GFN1-xTB (tight binding) run on monoclinic SnSi3 (space group P2/m) finished: volume per atom = 24.0 Å³/atom
PET-OMat-S (machine-learned potential) run on trigonal Mg2SSe (space group P3m1) finished: volume per atom = 25.0 Å³/atom
PET-MAD-S 1.6 (machine-learned potential) run on trigonal RaCd2Sb2 (space group P-3m1), at 2 GPa finished: volume per atom = 32.7 Å³/atom
DFT-r2SCAN run on triclinic Tl2Se2O5 (space group P1) finished: volume per atom = 20.4 Å³/atom
DFT-r2SCAN run on hexagonal W2Co3Si (space group P63/mmc) finished: volume per atom = 11.8 Å³/atom
r2SCAN+rVV10 run on monoclinic CsRbPbSe2 (space group C2/m) finished: volume per atom = 45.5 Å³/atom
r2SCAN+D3(BJ) run on orthorhombic VNO2F6 (space group Cmmm) finished: volume per atom = 12.0 Å³/atom
DFT-r2SCAN run on hexagonal LaMg6In4 (space group P-6m2) finished: volume per atom = 24.6 Å³/atom
DFT-r2SCAN run on tetragonal Sc4AsS3 (space group I4/mmm) finished: volume per atom = 18.4 Å³/atom
DFT-r2SCAN run on tetragonal LuCr2Si2 (space group I4/mmm) finished: volume per atom = 16.2 Å³/atom
DFT-r2SCAN run on hexagonal SrCuAs (space group P-6m2) finished: volume per atom = 22.4 Å³/atom
DFT-r2SCAN run on monoclinic Ba4Lu2O4(O2)3 (space group P2/c) finished: volume per atom = 16.3 Å³/atom
PET-OMAD-S (machine-learned potential) run on orthorhombic AgTiSnS4 (space group Imma), +1% uniaxial strain along [001] finished: volume per atom = 20.7 Å³/atom
DFT-HSE06 run on triclinic Ag2CdZn3Ga2S8 (space group P1), at 6 GPa finished: volume per atom = 19.9 Å³/atom
DFT-PBEsol run on tetragonal CrSn3 (space group I4/mmm) finished: volume per atom = 22.9 Å³/atom
DFT-r2SCAN run on CsLiN2H4S2O6 (space group P-1) finished: volume per atom = 12.7 Å³/atom [experiment: volume 12.56 Å³/atom (diffraction)]